Fe4YGe2 (P4_2/mnm); r²SCAN; largest atomic moment 2.70 μB; magnetisation 1.09 T; size of the spin polarisation at Fermi level 31 %; lead of parallel spins over the best other order 53 meV per magnetic atom; vs measured: Fe4YGe2 (Pnnm): ordered moment 0.63 μB (polycrystal, for Fe, 1.5 K, neutron powder diffraction)
Al, ε_biax = +1.5% in the (001) plane, all other strains zero; r²SCAN; resistivity from phonons at 300 K (in the basal plane) 2.377 μΩ cm; resistivity from phonons at 300 K (along c) 2.399 μΩ cm; electron-phonon coupling constant λ 0.414; electrons' mean free path at 300 K 24.07 nm; vs measured: unstrained Al (Fm-3m): resistivity 2.6 μΩ cm (bulk), electron–phonon coupling constant 0.4 (approximate); unstrained Al (fcc, Fm-3m): resistivity 2.67 μΩ cm (293 K)
LiBGeO4 (I-4), at 1.5 gigapascals; GGA-PBEsol; lowest optical phonon at the zone centre (negative if imaginary) 232.9 cm⁻¹; mean lattice thermal conductivity at 300 K 21.18 W/(m K); lattice thermal conductivity across the c axis at 300 K 21.31 W/(m K); lattice thermal conductivity along the c axis at 300 K 20.94 W/(m K); mean lattice thermal conductivity at 300 K with a single isotope of each element 22.03 W/(m K)
4H-SiC, doped with 10^20.4 cm⁻³ Al, grown at 2200 °C with anion share 1 and 10^−1 bar of hydrogen; HSE06 defect energies in mass action (remark: hydrogen from H2 or its compound with the anion, whichever gives it the lower chemical potential); log10 of the holes per cm³ 19.55; log10 of the compensating charge per cm³ 17.87; supersaturation 0.0991 eV
TaMg2N3 (Cc); GGA-PBE; net moment 0.00 μB/atom
NiFe3As4 (Pmc2_1); r²SCAN; density 7.74 g/cm³; energy above competing phases 46 meV/atom; cohesive energy 3.89 eV/atom; states at Fermi level 0.30 per eV per atom
IrRu5 (R32); SevenNet-l3i5 (machine-learned potential); bulk modulus 317 GPa
Heusler AlNi2Zr; GGA-PBEsol; volume 13.9 Å³/atom
TaH (I-4m2); r²SCAN; net moment 0.00 μB/atom
Rb3Mn2F7 (I4/mmm); r²SCAN+U+rVV10; net moment 0.00 μB/atom
CuMnTeO6 (C2); r²SCAN; largest atomic moment 2.43 μB; magnetisation 0.24 T
CsN3 (I4/mcm), temperature: 300; PET-OMAD, anharmonic (SCPH) (on a structure that the potential relaxed and DFT didn't); lowest static frequency in the superlattice at 300 K by SCPH in a learned potential 23 cm⁻¹; static frequency of the softest mode that doubles the cell at 300 K by SCPH in a learned potential 27 cm⁻¹; anharmonicity σ at 300 K by SCPH in a learned potential 0.32; vibrational free energy at 300 K by SCPH in a learned potential 27.2 meV per atom; temperature from which it is stable by SCPH in a learned potential 0.0 K
(0001)-oriented LiAs4O6I surface (P6/mmm); r²SCAN+rVV10; surface energy 0.12 J/m2
BePO3F (P2221); HSE; theoretical least direct gap 8.52 eV
monoclinic BaCO3; GGA-PBE; density 4.04 g/cm³; energy above competing phases 10 meV/atom; cohesive energy 6.10 eV/atom; vs measured: BaCO3 (Pnma): density 4.29 g/cm³ (293 K)
HgPSe2S (P-1); r²SCAN+rVV10; electron mass in the lightest direction 0.31 mₑ; electron mass in the heaviest direction 0.98 mₑ; density-of-states mass of the electrons 0.51 mₑ; electrons' distance to the next band at their edge 0.88 eV; electrons' least distance to the next band, among the states near their edge 0.76 eV; hole mass in the lightest direction 0.44 mₑ